With r²SCAN, we obtain for EuPd2Si2 (I4/mmm) (remark: metallic, and in good metals electrons carry most of the heat) a bulk/shear modulus ratio of 2.28, a speed of sound (longitudinal) of 4.83 km/s, a transverse sound velocity of 2.54 km/s, an average speed of sound of 2.84 km/s, a Debye temperature (ΘD) of 324 K and a glass limit of κ_lat of 0.81 W m⁻¹ K⁻¹. Experimentally, it has a Debye temperature of 215 K (Mössbauer derived; crystalline, high temperature region, 151Eu Mössbauer).

Calculations on electrons in the conduction band of double perovskite Ca2InSbO6 with HSE06+SOC yield a highest power factor normalised by the relaxation time at 300 K of 2.6 ×10¹⁰ W/(m K² s), a highest power factor normalised by the relaxation time at 600 K of 7.3 ×10¹⁰ W/(m K² s) and a highest power factor normalised by the relaxation time at 900 K of 13 ×10¹⁰ W/(m K² s).

With r²SCAN, we obtain for K2CaZrS4 (P2/m) a lowest optical-branch frequency at the BZ center (negative for an imaginary mode) of 70.53 cm-1.

With r²SCAN with HSE06 band edges, we obtain for In_i in CaIn2S4 (Cccm) (defect formation energy minimized over growth conditions) (remark: further charges may be stable) an E_form (EF at midgap) of 0.71 eV.

With r²SCAN with HSE06 band edges, we obtain for F_O in tetragonal Sr2MgMoO6 (Wyckoff position 8h (0.22, 0.29, 0), at the chemical potential limit most favourable to the defect) (remark: further charges may be stable) an E_form (EF at midgap) of -0.94 eV.

With r²SCAN+rVV10 with HSE06 band edges, we obtain for N vacancy in alpha-TiNBr (Pmmn) (in equilibrium with the phases into which the crystal would decompose) (remark: further charges may be stable) an E_form (EF at midgap) of 0.15 eV.

Calculations on Tl2In3I5 (C2/m) with HSE06 yield a calculated E_gap of 1.86 eV.

Calculations on Sn-119 Moessbauer spectrometry of Sn8Sb3 (R-3m) with r²SCAN+rVV10 yield a ⟨δ⟩ relative to CaSnO3 or SnO2 of 2.49 mm/s.

With HSE06, we obtain for K2LiTbCl6 (P21/c) (remark: 4f levels left out) a calculated E_gap of 6.77 eV.

Calculations on InTe (C2/m) with PET-MAD-S 1.6+D3(BJ) (machine-learned potential) yield a V/N of 35.0 A^3/atom. In experiments on InTe (Fm-3m), the volume is 29.22 Å³/atom (diffraction).

With r²SCAN+rVV10, we obtain for the Nb2Se (001) (C2/m)/SrAgP (10-12) (P63/mmc) interface (remark: this method failed a lab check: work of separation) a work per unit area to separate the interface into two free surfaces of 1.04 J/m^2.

Calculations on electrons in the conduction band of Mg2CdTeSe2 (Cmc21) with HSE06+SOC yield a highest power factor normalised by the relaxation time at 300 K of 1.7 ×10¹⁰ W/(m K² s), a highest power factor normalised by the relaxation time at 600 K of 4.7 ×10¹⁰ W/(m K² s) and a highest power factor normalised by the relaxation time at 900 K of 8.4 ×10¹⁰ W/(m K² s).

With r²SCAN+SOC, we obtain for electrons in ZnBe3Se4 (P-43m) a S at carrier concentration 1e+18 cm⁻³ and T = 900 K of -635 μV/K, a S at carrier concentration 1e+19 cm⁻³ and T = 900 K of -438 μV/K, a S at carrier concentration 1e+20 cm⁻³ and T = 900 K of -244 μV/K and a S at carrier concentration 1e+21 cm⁻³ and T = 900 K of -92 μV/K.

With r²SCAN, we obtain for Al2WO6 (P-31m) a convex hull distance ΔE_hull of 35 meV/atom, an energy of cohesion of 6.41 eV/atom, a calculated density of 6.62 g/cm^3 and a formation energy E_f calculated with spin–orbit coupling (SOC) of -2.825 eV/atom.

With r²SCAN+U, we obtain for Y3VO5(OH)3 (P21/m) a μ_0M_s of 0.072 T.

Calculations on electrons in Bi3O4Cl (C2/c) with HSE06+SOC yield a highest power factor normalised by the relaxation time at 300 K of 4.2 ×10¹⁰ W/(m K² s), a highest power factor normalised by the relaxation time at 600 K of 9.3 ×10¹⁰ W/(m K² s) and a highest power factor normalised by the relaxation time at 900 K of 13 ×10¹⁰ W/(m K² s).

Calculations on CuIrF6 (P-1) (at 600 K) with r²SCAN yield a median speed of heat-carrying phonons along the lowest-κ direction of 1.2 km/s and a median phonon lifetime (heat-carrying modes, minimum-κ direction) of 2.9 ps.

Calculations on beta′-Mg9Si5(0001) with r²SCAN yield a γ_surf of 0.97 J/m^2.

Calculations on Ta4Nb4Mo (I4/mmm) with r²SCAN yield a V/N of 17.7 A^3/atom.

Calculations on Mg2FeRh4Sn (P4/mmm) with r²SCAN yield an interband ε2 averaged over 800–2500 nm of 27.

Calculations on La3AlS6 (Cmc21) with r²SCAN and r²SCAN+rVV10 (remark: signs depend on the cell's orientation) yield a linear electrooptic coefficient r33 (ionic term) of 0.73 pm/V, a linear electrooptic coefficient r23 (ionic term) of -0.75 pm/V, a linear electrooptic coefficient r13 (ionic term) of -0.63 pm/V, a linear electrooptic coefficient r51 (ionic term) of -0.55 pm/V and a linear electrooptic coefficient r42 (ionic term) of -0.33 pm/V.

Calculations on AlZrSbO6(111) (P42nm) (O termination above Sb) with r²SCAN yield an electron work function of 7.06 eV.

With r²SCAN, we obtain for HoTiGe (P4/nmm) a modulus of elasticity in shear of 60.9 GPa, an elastic modulus of 150 GPa, a Poisson's coefficient ν of 0.24, a calculated density of 7.63 g/cm^3, a bulk modulus of 94.8 GPa and a universal anisotropy of 0.67.

Calculations on CuGa3 (P4/mmm) with r²SCAN yield a reflectivity for light of wavelength 450 nm of 88 %, a reflectivity for light of wavelength 550 nm of 86 %, a reflectivity for light of wavelength 633 nm of 87 % and a reflectivity for light of wavelength 650 nm of 87 %.

With LDA, we obtain for Rh4AuPb3 (P4/mmm) a calculated E_gap of 0.00 eV.

Calculations on Ba4Cu2O7(100) (P21/c) (Ba2O2 termination above Cu2O3) with r²SCAN yield a γ_surf of 0.45 J/m^2.

Calculations on Ba2MgUS6 (P21/c) with r²SCAN+rVV10 yield a valence-band separation Ev1 − Ev2 of 0.00 eV.

Calculations on Rb2PdCrS4 (Fddd) with r²SCAN+rVV10 yield a b-axis electron effective mass of 3.5 m_e, an electron effective mass along c of 5.2 m_e and an electron m* (∥ a) of 9.4 m_e.

With PET-MAD-S 1.6 (machine-learned potential), we obtain for AgBiSeF2 (Cmcm) a highest Gamma-point phonon wavenumber of the calculated cell of 366.0 cm-1.

With r²SCAN+DMFT at 600 K with a fixed double counting, paramagnetic, with an assumed rate for phonons, we obtain for Mn4FeGa5 (P4/mmm) a ρ_DMFT(600 K) of 171 uOhm cm and a thermopower at 600 K from DMFT of -1.8 μV/K.

With LDA, we obtain for AlB5P5As (Pm) a near-Fermi-level density of states (DOS, window half-width ≈ 0.4 eV) of 0.066 states/eV per atom.

Calculations on Ta2V3Ge (R-3m) with r²SCAN yield an avg. Bader charge (Ta) of 0.32 e, an avg. Bader charge (V) of 0.22 e and an avg. Bader charge (Ge) of -1.29 e.